Computed values

Task: estimate the DFT (r2SCAN) result for SrFeSbO5 [Pbam].
Answer: calculated band gap 1.4 eV

Q: What does r2SCAN+rVV10 give for La3CoBi [Cmmm]?
A: The calculated band gap is 0.0 eV.

Q: What does DFT (r2SCAN) give for K7Cu5Au24 [Immm]?
A: The calculated band gap is 0.0 eV.

Q: What does hybrid DFT (HSE06) give for Ca3Al2TiO8 [P21]?
A: The calculated band gap is 4.8 eV.

Q: What does hybrid DFT (HSE06) give for C9H12N6OS [P-1]?
A: The calculated band gap is 4.3 eV.

Q: What does hybrid DFT (HSE06) give for In2CrNpO8 [Cmmm]?
A: The calculated band gap is 2.4 eV.

Task: estimate the hybrid DFT (HSE06) result for C12H19N3O3 [P21].
Answer: calculated band gap 5.3 eV

Q: What does r2SCAN+rVV10 give for KSrN4 [I41/amd]?
A: The calculated band gap is 0.0 eV.

Q: What does hybrid DFT (HSE06) give for Ag3SeF [R3] (with the lattice vectors of Ag3SF)?
A: The calculated band gap is 1.3 eV.

Task: estimate the DFT (LDA) result for NbAs [I41md] (+1% (110) biaxial strain).
Answer: calculated band gap 0.0 eV
Experiment gives unstrained NbAs (I41md) a band gap of 0 eV (a metal, no gap).

Q: What does hybrid DFT (HSE06) give for BaPdLiZn [R3m]?
A: The calculated band gap is 0.0 eV.

Task: estimate the hybrid DFT (HSE06) result for Rb2GdTbS4 [P-3m1] (remark: 4f levels left out).
Answer: calculated band gap 3.2 eV

Task: estimate the hybrid DFT (HSE06) result for alphaII-VO(PO4).
Answer: calculated band gap 3.6 eV

Task: estimate the hybrid DFT (HSE06) result for CsMn2V2O7Cl [Pma2].
Answer: calculated band gap 3.2 eV

Task: estimate the hybrid DFT (HSE06) result for LiInUCl6 [P-31c].
Answer: calculated band gap 2.7 eV

Q: What does WC give for ordered Ga0.5Al0.5Se [I4/mcm] (remark: doubtful: the gap is so narrow that the bands may be crossed or inverted)?
A: The calculated band gap is 0.1 eV.

Q: What does r2SCAN+rVV10 give for Ba2ZnBi2 [Cmc21]?
A: The calculated band gap is 0.1 eV.

Task: estimate the DFT (PBEsol) result for InGa3As2Sb2 [Amm2] (pressurized to 2 GPa).
Answer: calculated band gap 0.0 eV

Task: estimate the DFT (r2SCAN) result for Nb2IrAl3 [P63/mmc].
Answer: calculated band gap 0.0 eV

Q: What does TASK give for ordered In0.25Ga0.75P [R3m]?
A: The calculated band gap is 2.0 eV.

Task: estimate the AM05 result for BaSr2CaS4 [P2/m].
Answer: calculated band gap 2.2 eV

Task: estimate the r2SCAN+rVV10 result for C8H7ClO2Ru [P21/c].
Answer: calculated band gap 3.0 eV

Q: What does DFT (PBEsol) give for PbZn5Se2Te4 [P3m1] (with the lattice vectors of HgZn5Se2Te4)?
A: The calculated band gap is 0.6 eV.

Task: estimate the DFT (LDA) result for SnGe3S2TeSe [Cm] (remark: doubtful: the gap is so narrow that the bands may be crossed or inverted).
Answer: calculated band gap 0.1 eV

Task: estimate the HISS result for GeO [Pmn21].
Answer: calculated band gap 2.0 eV

Task: estimate the GW (G₀W₀@r2SCAN) result for ordered BeSe0.5S0.5 [I-42d].
Answer: calculated band gap 4.5 eV

Task: estimate the hybrid DFT (HSE06) result for SrSnF4 [P4/mmm].
Answer: calculated band gap 4.2 eV

Q: What does hybrid DFT (HSE06) give for Y3InO6 [Cmc21]?
A: The calculated band gap is 4.0 eV.
When Y1.5In0.5O3 (alloy, Ia-3) is measured, the band gap is 4.7 eV (film, UV-vis transmission).

Task: estimate the r2SCAN0 result for GdAlO3 perovskite.
Answer: calculated band gap 7.9 eV
In the lab, GdAlO3 (Pnma) shows an optical gap of 7.08 eV (host exciton energy).

Q: What does hybrid DFT (HSE06) give for Zn4O(AsO4)2 [P21/c]?
A: The calculated band gap is 3.8 eV.

Task: estimate the hybrid DFT (HSE06) result for RbMg2Cl5 [Cmcm].
Answer: calculated band gap 6.1 eV

Task: estimate the DFT (r2SCAN) result for TiCu3Ga [Cmcm].
Answer: calculated band gap 0.0 eV